Simulation summary

compound	space group	theory	volume [Å³ per atom]	observed
sodium octahydrotriborate	No. 59	r2SCAN+rVV10	8.4	NaB3H8 (Pmn21): volume = 8.70 Å³/atom (173 K, diffraction)
Pd$_2$PtCdIn$_2$	No. 26	DFT-r2SCAN	17.4	-
Cr$_2$Ti$_7$O$_{17}$	No. 2	r2SCAN+U	10.4	-
LuRhO3	Pnma	DFT-r2SCAN	11.1	-
CsMo$_2$O$_4$F$_5$	No. 15	HSE06+D3	17.0	-
YTeBr	No. 59	r2SCAN+rVV10	34.6	-
Zr$_8$Co$_2$Pt	No. 12	DFT-r2SCAN	20.1	-
La$_3$Cu$_4$Ga$_2$	No. 12	DFT-r2SCAN	21.1	-